- hexagonal LaCl3 (P63/m, No. 176): RPBE volume per atom 29 Å^3/atom
- GaCsTeS (Immm, No. 71): r2SCAN volume per atom 37 Å^3/atom
- α-GaF3: PET-OMAD-S (machine-learned potential) volume per atom 12 Å^3/atom [expt.: volume 11.77 Å³/atom (293 K, diffraction)]
- GaBaH5 (P63/m, No. 176): r2SCAN volume per atom 13 Å^3/atom